Laboratory data

[measured] LiCd (NaTl type (B32), Fd-3m, 16 atoms per cell): unit cell volume = 301 Å³
[measured] ZrAs2 (Pnma, Z = 4, diffraction): unit cell volume = 226 Å³
[measured] Co3BO5 (ludwigite, charge-ordered, Pbam, 36 atoms per cell, single crystal, 130 K, Pbam setting, single-crystal XRD): unit cell volume = 329 Å³
[measured] InFeZn4O7 ((1,4)-type, P63/mmc, 26 atoms per cell): unit cell volume = 310 Å³
[measured] AuIn2 (C1 (fluorite or antifluorite type), Fm-3m, 12 atoms per cell): unit cell volume = 275 Å³
[measured] YNiBN (tetragonal, P4/nmm, 8 atoms per cell, powder): unit cell volume = 92 Å³
[measured] MnS (β, B3, F-43m, 8 atoms per cell): unit cell volume = 176 Å³
[measured] Yb2O3 (cubic, Ia-3, 80 atoms per cell): unit cell volume = 1140 Å³
[measured] Cr5B3 (I4/mcm, 32 atoms per cell, single crystal, 294 K, single-crystal X-ray diffraction): unit cell volume = 302 Å³
[measured] Rb3Au3Cl8 (C2/c, 56 atoms per cell, diffraction): unit cell volume = 1640 Å³
[measured] K3AsO4 (Cccm, Z = 16, diffraction): unit cell volume = 2040 Å³
[measured] Zn2H6C6N9Cl (Pnma, Z = 4, 293 K, diffraction): unit cell volume = 1300 Å³
[measured] BaV4O9 (P2/c, 28 atoms per cell, 293 K, diffraction): unit cell volume = 329 Å³
[measured] RhTe (NiAs type, P63/mmc, Z = 2, 298 K): unit cell volume = 78 Å³
[measured] Ca2TiSiO6 (Fm-3m, 40 atoms per cell, 298 K, synchrotron powder X-ray diffraction): unit cell volume = 407 Å³
[measured] CdTiO3 (E2_2 (ilmenite type), R-3, hexagonal axes, 30 atoms per cell): unit cell volume = 358 Å³
[measured] CaNi5 (Zn5Ca type, P6/mmm, 6 atoms per cell): unit cell volume = 84 Å³
[measured] HgTe (F-43m, Z = 4, 293 K): unit cell volume = 269 Å³
[measured] C5H6IN3O2 (P212121, Z = 4, single crystal, 173 K, single-crystal X-ray diffraction): unit cell volume = 835 Å³
[measured] Nb6Ni16Ge7 (Mg6Cu16Si7 type, Fm-3m, 116 atoms per cell): unit cell volume = 1490 Å³
[measured] NdSbTe (P4/nmm, 6 atoms per cell): unit cell volume = 174 Å³
[measured] SmMn2Si2 (tetragonal ThCr2Si2-type, I4/mmm, Z = 2, 300 K, powder XRD): unit cell volume = 166 Å³
[measured] YbMnO3 (orthorhombic perovskite, Pnma, 20 atoms per cell, powder, Pbnm setting): unit cell volume = 221 Å³
[measured] Lu3Ru4Ge13 (Pr3Rh4Sn13 type, Pm-3n, Z = 2): unit cell volume = 708 Å³
[measured] Co2CrGa (Fm-3m, Z = 4, 298 K): unit cell volume = 196 Å³
[measured] GaN (P63mc, Z = 2, diffraction): unit cell volume = 46 Å³
[measured] TaSe2 (Fmm2, Z = 4, diffraction): unit cell volume = 497 Å³
[measured] Cd (hexagonal, P63/mmc, 2 atoms per cell): unit cell volume = 43 Å³
[measured] BaNa2Si2O6 (P21, Z = 2, diffraction): unit cell volume = 308 Å³
[measured] Na3OCl (antiperovskite, Pm-3m, 5 atoms per cell): unit cell volume = 91 Å³
[measured] EuOI (PbFCl type, P4/nmm, Z = 2): unit cell volume = 146 Å³
[measured] Ho2In (P63/mmc, 6 atoms per cell, diffraction): unit cell volume = 161 Å³